Ba3Bi4O9 in R32 by MACE-MPA-0 (machine-learned potential) -> G$_{VRH}$ 17.29 GPa, E$_{VRH}$ 43.22 GPa, VRH Poisson's ratio 0.250, speed of sound (longitudinal, polycrystalline) 2.769 km/s, polycrystalline shear wave velocity 1.599 km/s, Debye temperature Θ$_D$ from the average sound velocity 190.5 K
Ti$_2$N$_2$O in I4/mmm, no. 139 by DFT (PBEsol) -> G$_{VRH}$ 43.84 GPa, E$_{VRH}$ 121.7 GPa, elastic stiffness c11 220.7 GPa, elastic stiffness c12 187.3 GPa, elastic stiffness c13 137.5 GPa
Sn$_4$Se$_5$S$_3$ in Pm, no. 6 by PET-MAD-S 1.6+D3(BJ) (machine-learned potential) -> G$_{VRH}$ 19.89 GPa, E$_{VRH}$ 50.42 GPa, VRH Poisson's ratio 0.267
BaRuAs in P4/nmm, no. 129 by MACE-MPA-0 (machine-learned potential) -> G$_{VRH}$ 12.52 GPa, E$_{VRH}$ 32.80 GPa, elastic stiffness c11 91.47 GPa, elastic stiffness c12 23.04 GPa, elastic stiffness c13 9.36 GPa, elastic stiffness c33 31.15 GPa
Ti$_3$Ir$_2$NiAl$_3$ in P$\bar{6}$2m, no. 189 by MACE-MPA-0 (machine-learned potential) -> G$_{VRH}$ 69.34 GPa, E$_{VRH}$ 179.7 GPa, elastic stiffness c11 241.9 GPa, elastic stiffness c12 104.9 GPa, elastic stiffness c13 109.5 GPa, elastic stiffness c33 196.5 GPa
Ag$_2$HgGeSe$_2$Te$_2$ in Fmm2, no. 42 by PET-OMAD-S (machine-learned potential) -> G$_{VRH}$ 11.39 GPa, E$_{VRH}$ 31.65 GPa, VRH Poisson's ratio 0.389, speed of sound (longitudinal, polycrystalline) 3.093 km/s, polycrystalline shear wave velocity 1.318 km/s, Debye temperature Θ$_D$ from the average sound velocity 145.1 K
BaSr3Ag4Sb4 in C2/m by PET-OMat-S (machine-learned potential) -> G$_{VRH}$ 23.62 GPa, E$_{VRH}$ 59.08 GPa, VRH Poisson's ratio 0.251, speed of sound (longitudinal, polycrystalline) 3.416 km/s, polycrystalline shear wave velocity 1.970 km/s, Debye temperature Θ$_D$ from the average sound velocity 209.6 K
Cs$_2$Ac$_2$Se$_3$S in Pm, no. 6 by PET-OMat-S (machine-learned potential) -> G$_{VRH}$ 16.47 GPa, E$_{VRH}$ 41.49 GPa, highest zone-center phonon frequency of the computed cell 187.7 cm⁻¹, energy of mixing ΔE$_{mix}$ (reference states: CsAcS$_2$ and CsAcSe$_2$, both in space group R$\bar{3}$m) 2.903 meV per atom, VRH Poisson's ratio 0.259, speed of sound (longitudinal, polycrystalline) 3.080 km/s
Al$_4$NPAs$_2$ in P$\bar{4}$m2, no. 115 by GFN1-xTB (tight binding) -> G$_{VRH}$ 28.06 GPa, E$_{VRH}$ 74.18 GPa, elastic stiffness c11 132.9 GPa, elastic stiffness c12 38.29 GPa, elastic stiffness c13 52.28 GPa, elastic stiffness c33 82.45 GPa
Cd6SSeTe4 in Cm by MACE-MPA-0 (machine-learned potential) -> G$_{VRH}$ 8.84 GPa, E$_{VRH}$ 23.43 GPa, VRH Poisson's ratio 0.325, speed of sound (longitudinal, polycrystalline) 2.579 km/s, polycrystalline shear wave velocity 1.313 km/s, Debye temperature Θ$_D$ from the average sound velocity 134.0 K
IrRh$_2$Pt in I$\bar{4}$m2, no. 119 by SevenNet-0 (machine-learned potential) -> G$_{VRH}$ 62.33 GPa, E$_{VRH}$ 173.0 GPa, elastic stiffness c11 299.0 GPa, elastic stiffness c12 238.4 GPa, elastic stiffness c13 233.8 GPa, elastic stiffness c33 305.6 GPa
PtAlSi in F$\bar{4}$3m, no. 216 by PET-MAD-S 1.6 (machine-learned potential) -> G$_{VRH}$ 45.47 GPa, E$_{VRH}$ 124.2 GPa, elastic stiffness c11 192.8 GPa, elastic stiffness c12 134.2 GPa, elastic stiffness c44 61.03 GPa, VRH Poisson's ratio 0.365
Cd$_2$SeS in P3m1, no. 156, (1+1) SL by PBEsol+D3(BJ) -> G$_{VRH}$ 14.91 GPa, E$_{VRH}$ 41.41 GPa, VRH Poisson's ratio 0.388, speed of sound (longitudinal, polycrystalline) 3.864 km/s, polycrystalline shear wave velocity 1.651 km/s, Debye temperature Θ$_D$ from the average sound velocity 188.8 K
cubic SrRuO3 in Pm-3m by DFT (PBEsol) (remark: doubtful) -> G$_{VRH}$ 81.03 GPa, E$_{VRH}$ 211.6 GPa, elastic stiffness c11 315.7 GPa, elastic stiffness c12 113.9 GPa, elastic stiffness c44 69.95 GPa, VRH Poisson's ratio 0.305 [expt.: SrRuO3 (Pnma): shear modulus 60.1 GPa (sound velocities), Young's modulus 161 GPa (sound velocities), Poisson's ratio 0.343 (polycrystal, 97% dense, ultrasonic pulse-echo)]
MnRu3Ga4 in P4/mmm by PET-OMat-S (machine-learned potential) -> G$_{VRH}$ 63.48 GPa, E$_{VRH}$ 166.5 GPa, elastic stiffness c11 213.0 GPa, elastic stiffness c12 98.50 GPa, elastic stiffness c13 121.3 GPa, elastic stiffness c33 220.6 GPa
Ca$_3$SnF$_2$ in Cmcm, no. 63 by PET-MAD-S 1.6 (machine-learned potential) -> G$_{VRH}$ 26.16 GPa, E$_{VRH}$ 64.79 GPa, VRH Poisson's ratio 0.238, speed of sound (longitudinal, polycrystalline) 4.796 km/s, polycrystalline shear wave velocity 2.812 km/s, Debye temperature Θ$_D$ from the average sound velocity 325.6 K
Y$_5$W$_2$S$_{12}$ in C2/m, no. 12 by PET-OMat-S (machine-learned potential) -> G$_{VRH}$ 27.73 GPa, E$_{VRH}$ 74.27 GPa, highest zone-center phonon frequency of the computed cell 456.8 cm⁻¹, VRH Poisson's ratio 0.339, speed of sound (longitudinal, polycrystalline) 4.994 km/s, polycrystalline shear wave velocity 2.463 km/s
Zr$_2$PdAl$_3$ in R$\bar{3}$m, no. 166 by PET-OMat-S (machine-learned potential) -> G$_{VRH}$ 74.10 GPa, E$_{VRH}$ 184.3 GPa, elastic stiffness c11 213.5 GPa, elastic stiffness c12 54.64 GPa, elastic stiffness c13 80.06 GPa, elastic stiffness c33 226.2 GPa
löllingite (iron diarsenide) by r2SCAN meta-GGA -> G$_{VRH}$ 126.8 GPa, E$_{VRH}$ 297.6 GPa, VRH Poisson's ratio 0.173, speed of sound (longitudinal, polycrystalline) 6.499 km/s, polycrystalline shear wave velocity 4.085 km/s
BaSnN$_2$ in I$\bar{4}$2d, no. 122 by PET-OMAD-S (machine-learned potential) -> G$_{VRH}$ 29.59 GPa, E$_{VRH}$ 79.34 GPa, elastic stiffness c11 191.7 GPa, elastic stiffness c12 60.79 GPa, elastic stiffness c13 59.95 GPa, elastic stiffness c33 78.62 GPa
In$_4$Sb$_3$P in Cm, no. 8 by PET-MAD-S 1.6 (machine-learned potential) -> G$_{VRH}$ 21.10 GPa, E$_{VRH}$ 55.05 GPa, VRH Poisson's ratio 0.305, Vickers hardness H$_V$ from an empirical formula 3.185 GPa, speed of sound (longitudinal, polycrystalline) 3.706 km/s, polycrystalline shear wave velocity 1.964 km/s
Ca2SiO4 in P21/m by MACE-MPA-0+D3(BJ) (machine-learned potential) -> G$_{VRH}$ 31.75 GPa, E$_{VRH}$ 83.76 GPa, VRH Poisson's ratio 0.319, speed of sound (longitudinal, polycrystalline) 6.186 km/s, polycrystalline shear wave velocity 3.189 km/s, Debye temperature Θ$_D$ from the average sound velocity 451.1 K [expt.: Ca2SiO4 (phase not stated): Young's modulus 140 GPa]
LiSr2AgP2 in P-6m2 by BEEF-vdW -> G$_{VRH}$ 33.82 GPa, E$_{VRH}$ 82.06 GPa, elastic stiffness c11 108.9 GPa, elastic stiffness c12 34.56 GPa, elastic stiffness c13 21.27 GPa
CsRbMgPb in Ama2, no. 40 by PET-MAD-S 1.6 (machine-learned potential) -> G$_{VRH}$ 4.54 GPa, E$_{VRH}$ 11.57 GPa, VRH Poisson's ratio 0.274, speed of sound (longitudinal, polycrystalline) 1.944 km/s, polycrystalline shear wave velocity 1.084 km/s, Debye temperature Θ$_D$ from the average sound velocity 98.66 K
Sr3Ag2Zn2As4 in P-3m1 by PET-MAD-S 1.6 (machine-learned potential) -> G$_{VRH}$ 31.86 GPa, E$_{VRH}$ 80.04 GPa, elastic stiffness c11 114.6 GPa, elastic stiffness c12 35.93 GPa, elastic stiffness c13 29.75 GPa, elastic stiffness c33 80.61 GPa
Ca2Fe2Ga2C in C2/m by PET-OMat-S (machine-learned potential) -> G$_{VRH}$ 23.93 GPa, E$_{VRH}$ 63.32 GPa, VRH Poisson's ratio 0.323, speed of sound (longitudinal, polycrystalline) 4.431 km/s, polycrystalline shear wave velocity 2.266 km/s, Debye temperature Θ$_D$ from the average sound velocity 291.2 K
Al4Sb3As in Pm-3m by PET-OMat-S (machine-learned potential) -> G$_{VRH}$ 10.52 GPa, E$_{VRH}$ 30.04 GPa, highest zone-center phonon frequency of the computed cell 219.1 cm⁻¹, VRH Poisson's ratio 0.428
SnGe$_5$N$_8$ in F$\bar{4}$3m, no. 216 by PET-MAD-S 1.6 (machine-learned potential) -> G$_{VRH}$ 141.1 GPa, E$_{VRH}$ 349.3 GPa, elastic stiffness c11 332.9 GPa, elastic stiffness c12 166.1 GPa, elastic stiffness c44 200.8 GPa, VRH Poisson's ratio 0.237
Co$_6$PdCu in Pmm2, no. 25 by EAM (force field) -> G$_{VRH}$ 56.01 GPa, E$_{VRH}$ 151.2 GPa, VRH Poisson's ratio 0.350, speed of sound (longitudinal, polycrystalline) 5.116 km/s, polycrystalline shear wave velocity 2.459 km/s, Debye temperature Θ$_D$ from the average sound velocity 362.2 K
YInW$_2$O$_8$ in P$\bar{3}$m1, no. 164 by PET-MAD-S 1.6 (machine-learned potential) -> G$_{VRH}$ 12.50 GPa, E$_{VRH}$ 33.69 GPa, elastic stiffness c11 66.44 GPa, elastic stiffness c12 34.55 GPa, elastic stiffness c13 22.28 GPa, elastic stiffness c33 47.93 GPa
BaGe$_3$S$_4$ in Cmmm, no. 65 by DFT (PBEsol) -> G$_{VRH}$ 33.53 GPa, E$_{VRH}$ 85.37 GPa, VRH Poisson's ratio 0.273, speed of sound (longitudinal, polycrystalline) 4.890 km/s, polycrystalline shear wave velocity 2.732 km/s
Zn$_3$Ga$_2$Ge$_3$N$_8$ in P$\bar{4}$, no. 81 by DFT (PBEsol) -> G$_{VRH}$ 97.37 GPa, E$_{VRH}$ 247.8 GPa, elastic stiffness c11 261.9 GPa, elastic stiffness c12 141.1 GPa